Simulation summary

| Crystal | Symmetry | System | Method | Remark | Result | expt. |
|---|---|---|---|---|---|---|
| rhombohedral Ba<sub>2</sub>LaS<sub>6</sub>Ta | R-3 | - | r2SCAN+D3(BJ) | - | lowest Γ-point phonon frequency excluding acoustic modes (imaginary reported as negative) 39.90 cm^-1; ε<sub>∞</sub> (isotropic average) 7.274; polarization-averaged long-wavelength refractive index 2.697 | - |
| triclinic C<sub>2</sub>H<sub>6</sub>BiN<sub>9</sub>OS | P-1 | conduction-band electrons | HSE06 + SOC | - | Seebeck coefficient (1e+18 cm⁻³ doping, 600 K) -719 μV/K; Seebeck coefficient (1e+19 cm⁻³ doping, 600 K) -520 μV/K; Seebeck coefficient (1e+20 cm⁻³ doping, 600 K) -321 μV/K; Seebeck coefficient (1e+21 cm⁻³ doping, 600 K) -111 μV/K | - |
| TmPt3 | Pm-3m | - | LAK | - | cell volume per atom 17.5 Å^3/atom | volume 16.48 Å³/atom (diffraction) |
| hexagonal zinc telluride | P6<sub>3</sub>mc | Zn on the Te site (ZnTe), site 2b at 1/3 2/3 0.22 | HSE06 hybrid DFT | - | (+2/+1) level relative to the valence band maximum 0.79 eV; (+2/+1) level's depth below the conduction band minimum 1.54 eV; (+1/0) level relative to the valence band maximum 0.86 eV; (+1/0) level's depth below the conduction band minimum 1.47 eV; (0/-1) level relative to the valence band maximum 1.56 eV; (0/-1) level's depth below the conduction band minimum 0.76 eV | - |
| rhombohedral Br<sub>2</sub>HY | R3m | - | r2SCAN+rVV10 shifted to the HSE06 gap | - | direct-transition absorption onset at α = 1 × 10⁴ cm⁻¹ 4.68 eV; calculated onset–gap separation (E<sub>onset</sub> − E<sub>gap</sub>) 0.10 eV; direct-transition absorption onset at α = 10 × 10⁴ cm⁻¹ 4.83 eV; absorption coefficient at 589 nm from direct transitions 0.00 per μm; limiting efficiency of a 0.5-micrometre-thick solar cell based on the direct absorption spectrum 0.0 % | - |
| rhombohedral thallium trichlorostannate | R-3 | - | r2SCAN+rVV10 | - | energy spacing of the two uppermost valence bands 0.24 eV | - |
| tetragonal Al<sub>3</sub>Ni<sub>4</sub>Ti | I4/mmm | - | MACE-MPA-0 (machine-learned potential) | - | G<sub>Hill</sub> 57.81 GPa; polycrystalline Young's modulus (Hill) 155.3 GPa; elastic stiffness constant C<sub>11</sub> 275.5 GPa; elastic stiffness constant C<sub>12</sub> 71.94 GPa; elastic stiffness constant C<sub>13</sub> 149.3 GPa; elastic stiffness constant C<sub>33</sub> 196.7 GPa | - |
| trigonal CaF<sub>6</sub>MnSr | P312 | - | r2SCAN+U | - | average partial charge on strontium by Bader partitioning 1.71 e; average partial charge on calcium by Bader partitioning 1.70 e; average partial charge on manganese by Bader partitioning 1.64 e; average partial charge on fluorine by Bader partitioning -0.84 e | - |
| (11-20)-oriented rhombohedral As<sub>2</sub>Ga<sub>5</sub>N<sub>2</sub>Sb surface | R3m | 3.7 Å film | HSE06 hybrid DFT | - | calculated E<sub>gap</sub> 2.33 eV | - |
| LaPS4 | I41/acd | - | r2SCAN + SOC | - | r²SCAN energy gap with spin-orbit interaction 2.87 eV | - |
| monoclinic Au<sub>2</sub>Ba<sub>8</sub>RhSb | P2/m | - | r2SCAN meta-GGA | - | free-carrier plasma frequency 1.30 eV; root mean square (RMS) electron velocity on the Fermi surface 2.40 ×10⁵ m/s; resistivity–mean free path product (ρλ) 74.7 ×10⁻¹⁶ Ω m²; minimum plasma frequency 1.04 eV; highest plasma frequency ω<sub>p</sub> in any direction 1.51 eV; product of bulk resistivity and mean free path (ρ<sub>0λ</sub>) along the optimal axis 55.1 ×10⁻¹⁶ Ω m² | - |
| triclinic Ba<sub>3</sub>Cr<sub>2</sub>O<sub>7</sub> | P-1 | - | r2SCAN+U | - | E<sub>hull</sub> 89 meV/atom; ρ 6.30 g/cc | - |
| rhombohedral AsHgP | R3m | - | r2SCAN+rVV10 and r2SCAN | - | position of the strongest Raman peak 427 cm^-1; percent of the area under the Raman spectrum due to the strongest band 54; Raman efficiency of the strongest peak 8800 ×10⁻⁹ per cm per sr; total Raman scattering efficiency 16000 ×10⁻⁹ per cm per sr; average high-frequency dielectric constant ε<sub>∞</sub> 13.04 | - |
| Ag3TeF8 | C222 | - | r2SCAN meta-GGA | - | ρ 4.48 g/cc | - |
| tetragonal zirconium(IV) silicate | I4<sub>1</sub>/amd | vacancy–H defect pair (V<sub>Si</sub>–H<sub>i</sub>) | r2SCAN meta-GGA | the host may rearrange around v_Si–H_i(+1); the host may rearrange around v_Si–H_i(0) | (+1/0) level relative to the valence band maximum 1.13 eV | - |
| Ga3AlN4 | Cm | - | r2SCAN meta-GGA | - | ρ 5.43 g/cc; decomposition energy (negative if stable) 4 meV/atom; atomization energy per atom 4.78 eV/atom | - |
| monoclinic AsSbSr | P2<sub>1</sub>/m | - | r2SCAN+rVV10 | - | mean Sr Bader volume 19.6 Å^3; mean Sb Bader volume 35.2 Å^3; mean As Bader volume 30.9 Å^3 | - |
| tetragonal Mg<sub>2</sub>Nb<sub>2</sub>Ti | I4/mmm | - | r2SCAN meta-GGA | - | lowest Γ-point phonon frequency excluding acoustic modes (imaginary reported as negative) 68.91 cm^-1 | - |
| orthorhombic germanium disulphide | Fdd2 | - | WC | - | cell volume per atom 27.7 Å^3/atom | volume 24.82 Å³/atom (diffraction) |
| orthorhombic CuSc<sub>2</sub>Sn<sub>6</sub> | Cmmm | - | r2SCAN meta-GGA | - | average partial charge on scandium by Bader partitioning 1.44 e; average partial charge on copper by Bader partitioning -0.36 e; average partial charge on tin by Bader partitioning -0.42 e | - |
| orthorhombic AsHfTe | Immm | - | r2SCAN meta-GGA | - | compression modulus 85 GPa | - |
| orthorhombic O<sub>7</sub>Pr<sub>3</sub>Sb | Cmcm | - | r2SCAN meta-GGA | - | hole effective mass along the b axis 1.0 m_0; a-axis hole effective mass 2.5 m_0; hole eff. mass (c direction) 5.6 m_0 | - |
| Hf4Ni3Ir | Pmm2 | - | r2SCAN meta-GGA | - | maximum ρλ over the transport axes 16.4 ×10⁻¹⁶ Ω m² | - |
| monoclinic BaO<sub>8</sub>V<sub>3</sub> | P2<sub>1</sub>/m | at 300 K | r2SCAN+U | - | median heat-carrier speed in the most thermally conductive direction 1.9 km/s | - |
| Cs2ZnOs(CN)6 | Fm-3m | - | r2SCAN meta-GGA | - | calculated E<sub>gap</sub> 4.68 eV | - |
| monoclinic IrSSi | P2<sub>1</sub>/c | S-site vacancy (VS), in the growth that favours it most | r2SCAN with HSE06 band edges | - | formation energy (charge 0, Fermi level at VBM) 2.93 eV; formation energy (charge -1, Fermi level at VBM) 4.51 eV; formation energy (charge -2, Fermi level at VBM) 5.81 eV | - |
| tetragonal CdHg<sub>4</sub>SSe<sub>4</sub> | I-4m2 | - | r2SCAN+rVV10 | - | cell volume per atom 28.2 Å^3/atom | - |
| monoclinic HO<sub>5</sub>SSc | C2/c | - | r2SCAN + SOC | - | spin-splitting energy ΔE (VB) 0.00 meV; valence-band linear Rashba/Dresselhaus spin-splitting coefficient 0.00 eV Å; spin-orbit-induced spin splitting in the conduction band 0.00 meV; SOC-induced spin-splitting parameter α (conduction band) 0.00 eV Å | - |
| tetragonal Cu<sub>2</sub>MgS<sub>4</sub>Ti | I-42m | - | r2SCAN meta-GGA | - | maximum polar-mode LO frequency ω<sub>LO</sub> 454 cm^-1 | - |
| monoclinic CaClO<sub>2</sub>Sb | P2<sub>1</sub>/m | - | DFT (PBEsol) | - | enthalpy of formation -2.14 eV/atom | - |
| Y2Ir3Ge4 | Cmce | - | r2SCAN meta-GGA | - | g(E<sub>F</sub>) 0.36 per eV per atom | - |
| cubic Cr<sub>4</sub>CuInSe<sub>8</sub> | F-43m | at 300 K | r2SCAN meta-GGA | - | 100 × F<sub>cubic</sub>/F<sub>harmonic</sub> at classical thermal displacements 17; four-phonon scattering as a percentage of all scattering of heat-carrying phonons 7; percent of lattice heat conduction due to interband phonon tunneling 3 | - |